[PBE] Tb3BO6 (Cmc21): crystal density = 7.66 g cm⁻³, decomposition energy (negative if stable) = 80 meV atom⁻¹
[VASP (PBE, rigid bands)] CN|Si1Ge1Si1|F at −0.3% strain with 4×10¹² holes per cm²: band gap change due to the Stark effect = 12 meV, gate electrode voltage = -4.13 V, capacitive effective thickness = 1.93 nm
[PET-MAD-S 1.6 (machine-learned potential)] 3C-SiC (F-43m), at 10 GPa (remark: without LO-TO splitting): highest phonon wavenumber at q = 0 (without LO–TO splitting) = 797 cm⁻¹ [expt.: SiC (3C (zinc blende), F-43m) at ambient pressure: highest zone-centre phonon = 797.5 cm⁻¹ (292 K, FTIR reflectance)]
[r2SCAN, of the electrons alone, at long wavelengths] PbCdGeS4 (I-4): birefringence magnitude = 0.015, refractive index = 2.715
[HSE06@PBE] rhombohedral NaN3, +3% [0001] uniaxial strain, lateral dimensions fixed: calculated E_gap = 5.20 eV
[r2SCAN+rVV10] PdNb2S5 (No. 12): net magnetization = 0.00 μB per atom
[r2SCAN+rVV10] LiAgI2 (No. 141): crystal density = 5.57 g cm⁻³, cohesive energy (E_coh) = 2.72 eV/atom
[vdW-DF-cx] Si-II: density of electronic states g(E) within roughly 0.4 eV on either side of the Fermi level = 0.387 states/eV per atom
[r2SCAN+rVV10] LiZnPS4 (No. 82): heat of formation = -0.77 eV/atom
[r²SCAN] AuTlPb (No. 69): net magnetization = 0.00 μB per atom
[r2SCAN+rVV10] Ca(SH)Br (No. 186): crystal density = 2.61 g cm⁻³, decomposition energy (negative if stable) = 29 meV atom⁻¹, cohesive energy (E_coh) = 3.79 eV/atom
[r2SCAN+rVV10] BiInTe3 (R3m): net magnetization = 0.00 μB per atom